orthorhombic bismuth metasilicate in Cmc2₁, arsenic incorporated on the silicon sublattice (As_Si) by r2SCAN with HSE06 band edges → charge-state transition level (-/+) referenced to the VBM 2.43 eV, charge-state transition level (-/+) under the CBM 1.59 eV
CsLiHgSe₂ in I4̄m2, zinc incorporated on the lithium sublattice (Zn_Li), 1 of 5 replaced by MACE-MPA-0 (machine-learned potential) → substitutional energy 1.37 eV
Pd₄Au₃Sn in I4/mmm by DFT (r2SCAN) → resistivity–mean free path product along the worst axis 13.3 ×10⁻¹⁶ Ω m²
ZrRuRhZn in Pmmm by DFT (r2SCAN) → unscreened intraband plasma energy 4.67 eV, lowest of the three principal unscreened plasma energies 4.33 eV, lowest volume plasmon energy Ep 13.61 eV, solar absorptivity of the opaque material 46 %, luminous transmittance of a 10 nm thick film 18 %, hyperbolic bandwidth 0.00 eV
Sr₂NCl (strontium nitride chloride) in R3̄m, in the unit cell of Ca₂NCl by PET-OMat-S (machine-learned potential) → lowest ω_opt(Γ) (< 0 if imaginary) 135.5 cm-1
C17H16N2 in P-1, S on N's site, site 2i at 0.17 0.87 0.19 by r2SCAN+rVV10 with HSE06 band edges → acceptor ionization energy (-/0) 3.25 eV, charge-state transition level (-/0) under the CBM 0.33 eV
Rh₂ZnAuBi₈ in I4/mmm by OFR2 → electronic DOS in a window of about ±0.4 eV centered on the Fermi energy 0.346 states/eV per atom
Eu₃Au₂ in R3̄ by DFT (r2SCAN) → Drude plasma energy ħΩ_p 1.82 eV, vF,rms 2.28 ×10⁵ m/s, interconnect figure of merit ρλ 40.4 ×10⁻¹⁶ Ω m², plasma frequency along the direction where it is lowest 1.71 eV, maximum plasma energy ħω_p 1.88 eV, resistivity scaling figure of merit ρλ for the best axis 40.2 ×10⁻¹⁶ Ω m²
Pd₃Zn in Pm3̄m by DFT (LDA) (remark: without LO-TO splitting) → highest phonon wavenumber at q = 0 (without LO–TO splitting) 237 cm-1
wurtzite cadmium monosulfide in P6₃mc, under uniaxial strain of -1.5% in the [11̄00] direction by DFT (r2SCAN) → cell volume per atom 25.3 Å³ per atom; vs expt.: unstrained CdS (P63mc): volume 25.12 Å³/atom (diffraction)
Ba3CaS4 in Cmmm by DFT (PBEsol) → static dielectric constant κ 16.6
Gd₂Cu₂O₂SeS in P4mm by hybrid DFT (HSE06) → calculated Eg 2.53 eV
TiV₂W in Immm, (100) biaxial strain, ε = -3% by HSE12s → electronic DOS in a window of about ±0.2 eV centered on the Fermi energy 1.019 states/eV per atom, ⟨vF⟩ 3.491 10⁵ m/s, total energy per atom referenced to zero strain 17.06 meV atom⁻¹, avg. in-plane stress (+ = tension) -6.274 GPa
Fe₄Co₃ in R3̄m by DFT (r2SCAN) → imaginary part of the interband dielectric function at 3 eV 18, imaginary part of the interband dielectric function at 5 eV 4.9
Nb₃W₂Mo₃ in Immm by DFT (PBEsol) → cell volume per atom 16.1 Å³ per atom
Nb₆SnBi in Pm3̄ by DFT (r2SCAN) → density of electronic states at εF 1.15 per eV per atom
LaNiGe₃ in Cmmm by DFT (r2SCAN) → wavelength at the reflectance minimum 430 nm, reflectance at the local minimum of the reflection spectrum 43 %
ferroelectric lithium metaniobate in R3c, sheared by +6.75% between the [0001] and [112̄0] axes by HSE06+BSE → binding energy Eb of the lowest-energy direct exciton 0.592 eV, refractive index at 589 nm including excitonic effects 2.338; vs expt.: unstrained LiNbO3 (R3c): refractive index 2.2 (at 1060 nm, 298 K)
SrMgS₄ in I222 by r2SCAN+D3(BJ)-ATM → cell volume per atom 21.8 Å³ per atom
MgTaPtAu in P4mm, 1/1 superlattice by TPSS → cell volume per atom 16.7 Å³ per atom
Er₂Be₂GeO₇ in P4̄2₁m by DFT (r2SCAN) → maximum phonon frequency 1038 cm-1, highest zone-center longitudinal optical phonon frequency 1030 cm-1, centroid of the phonon DOS 449 cm-1, θD (from mean phonon frequency) 862 K, largest phonon DOS gap 54 cm-1, zero-point energy correction 83.5 meV atom⁻¹
LuYO₂(O₂) in Cm, gap: HSE06, wavelength: 589, thickness: 500 by r2SCAN with independent particles and HSE06's gap, at long wavelengths → n(0) (IPA) 1.91, zero-frequency birefringence at the independent-particle level 0.123
Ti2FePt in P4/mmm by DFT (LDA) → cell volume per atom 13.4 Å³ per atom
CrNb₂O₆ in C2/m by r2SCAN+U shifted to the HSE06 gap → static index of refraction (electronic only) 2.26, optical permittivity ε_opt 5.12, refractive index at 589 nm 2.50, birefringence Δn at long wavelengths 0.327, birefringence at a wavelength of 589 nm 0.676, absorption threshold for vertical transitions at α = 1 μm⁻¹ 2.40 eV